Calculated properties

* Si$_{3}$CN$_{4}$ in #6: PET-MAD-S 1.6 (machine-learned potential) bulk modulus 140 GPa
* Sr2HfTaO6 in Fm-3m: r²SCAN plasma frequency 3.71 eV, rms Fermi velocity 5.89 ×10⁵ m/s, resistivity times mean free path 21.1 ×10⁻¹⁶ Ω m²
* Sr$_{2}$Au$_{2}$Ga in #15: r²SCAN shear modulus 16.4 GPa, Young's modulus 44.2 GPa, Poisson ratio 0.35, density 8.19 g/cm³, hydrostatic bulk modulus 47.2 GPa, universal anisotropy index 0.51
* NbFeAs in #62: r²SCAN mean phonon frequency (Nb) 156 cm-1, mean phonon frequency (Fe) 186 cm-1, mean phonon frequency (As) 205 cm-1
* Hg2SnBr6 in P-1: HSE computed band gap 2.39 eV
* Sc$_{2}$SnTe$_{4}$(100) in #12: r2SCAN+rVV10 surface energy 0.23 J/m2
* La(CO$_{3}$)F in #189, point defect V$_{O}$, 3g (0.42, 0, 0.5): DD-RSH-CAM (remark: The perfect crystal gains by a distortion that a defect or a carrier set off in another calculation, so it is probably unstable at 0 K, and these numbers are for the undistorted form) transition level above valence band (+2/+1) 4.21 eV, transition level below conduction band (+2/+1) 5.02 eV, transition level above valence band (+1/0) 4.52 eV, transition level below conduction band (+1/0) 4.71 eV, transition level above valence band (0/-1) 7.46 eV, transition level below conduction band (0/-1) 1.77 eV
* diamond-cubic Ge in #227, (Ga$_{Ge}$ + N$_{Ge}$) complex: HSE binding energy (positive if they attract) (Ga_Ge(-1) + N_Ge(+1) → Ga_Ge–N_Ge(0)) 0.87 eV, binding energy (positive if they attract) (Ga_Ge(-1) + N_Ge(0) → Ga_Ge–N_Ge(-1)) 0.57 eV, binding energy (positive if they attract) (Ga_Ge(-1) + N_Ge(-1) → Ga_Ge–N_Ge(-2)) 0.26 eV
* Ba$_{3}$Nb$_{6}$Si$_{4}$O$_{26}$ in #189, mobile electrons: r2SCAN + spin-orbit coupling highest power factor over relaxation time (300 K) 14 ×10¹⁰ W/(m K² s), highest power factor over relaxation time (600 K) 22 ×10¹⁰ W/(m K² s), highest power factor over relaxation time (900 K) 32 ×10¹⁰ W/(m K² s)
* Na$_{2}$Y$_{3}$(TeO$_{3}$)$_{4}$Cl$_{3}$ in #15: r²SCAN field gradient Vzz (Na) -1.20 ×10²¹ V/m², field gradient's asymmetry (Na) 0.95, quadrupole coupling size (Na) 3.02 MHz, highest NQR line (Na) 1.72 MHz
* Sc$_{6}$AlTe$_{2}$ in #189: r²SCAN reflectance (450 nm) 39 %, reflectance (550 nm) 46 %, reflectance (633 nm) 53 %, reflectance (650 nm) 53 %
* beta-SrCN2 in R-3m, +1.8% shear strain between [11-20] and [0001]: HSE06+BSE binding energy of the lowest direct exciton 1.332 eV, refractive index at 589 nm with excitons 1.925
* MnF$_{2}$Cl$_{2}$ in #13, at 4.5 GPa: HSE net moment 0.60 μB/atom
* NbSb$_{3}$(PO$_{4}$)$_{6}$ in #146: r²SCAN mean Bader charge (Nb) 3.01 e, mean Bader charge (Sb) 2.94 e, mean Bader charge (P) 3.90 e, mean Bader charge (O) -1.47 e
* HfPt$_{4}$Cu$_{3}$ in #139: r²SCAN states at the Fermi level 0.40 per eV per atom
* SiO$_{2}$ (001) [I$\bar{4}$2d]/trirutile ZnSb$_{2}$O$_{6}$ (100) interface: r2SCAN+rVV10 shortest distance across 1.67 Å
* SrMnCoP$_{2}$ in #119: r²SCAN shear modulus 44.8 GPa, Young's modulus 109 GPa, Poisson ratio 0.22, density 4.93 g/cm³, hydrostatic bulk modulus 64.4 GPa, universal anisotropy index 0.51
* In(NO$_{3}$)$_{3}$ in #9: r²SCAN mean Bader charge (In) 2.09 e, mean Bader charge (N) 0.91 e, mean Bader charge (O) -0.53 e
* Ca2Ag5Zn2Al in P4/mbm: r²SCAN mean Bader basin volume (Ca) 14.0 Å³, mean Bader basin volume (Ag) 24.0 Å³, mean Bader basin volume (Zn) 16.2 Å³, mean Bader basin volume (Al) 14.7 Å³
* VFeBeAl in #216: r²SCAN distance to the next valence band 0.00 eV
* Na2PbBr4 in Cmmm: HSE computed band gap 4.07 eV
* ordered Ga$_{0.2}$Al$_{0.8}$P in #44, evaluated at temperature T = 600 K: r²SCAN frequency below which heat is carried in 100 nm grains (50%) 115 cm-1, frequency below which heat is carried in 100 nm grains (90%) 228 cm-1
* Y$_{2}$PtAg in #38: HSE computed band gap 0.00 eV
* SrCa2V2O8 in R-3, (01-12) surface, ending in O over Ca, from the bulk band edges: HSE surface electron affinity 2.31 eV
* Sr3MgRu2O9 in P21/c, 99Ru Mössbauer spectrum: r²SCAN mean isomer shift against Ru metal 0.07 mm/s
* TmAgSn in P63mc: HSE (remark: 4f levels left out) computed band gap 0.00 eV
* Ti8SnGeN4O2 in Imm2, -3.6% biaxial strain in the (001) plane: r²SCAN density of states within about 0.4 eV of the Fermi level 0.473 states/eV per atom, mean in-plane stress, positive in tension -15.24 GPa
* C$_{8}$H$_{10}$ClN$_{3}$O in #2: r2SCAN+rVV10 elastic constant (C24) -0.9 GPa, elastic constant (C25) 1.9 GPa, elastic constant (C26) 3.0 GPa, elastic constant (C34) 2.8 GPa, elastic constant (C35) -3.4 GPa, elastic constant (C36) -0.4 GPa
* GaSeCl in P3m1: r2SCAN+rVV10 net moment 0.00 μB/atom
* K2Pt(NO2)4Br2 in P21/c: r²SCAN rms displacement at 298 K (O, a) 0.172 Å, rms displacement at 298 K (O, b) 0.182 Å, rms displacement at 298 K (O, c) 0.181 Å
* Y$_{2}$CuP$_{2}$O in #12: r²SCAN mean Bader charge (Y) 1.97 e, mean Bader charge (Cu) 0.08 e, mean Bader charge (P) -1.29 e, mean Bader charge (O) -1.44 e
* KH in #225: r²SCAN bulk modulus 15 GPa; vs expt.: bulk modulus 15.6 GPa (powder, high-pressure X-ray diffraction)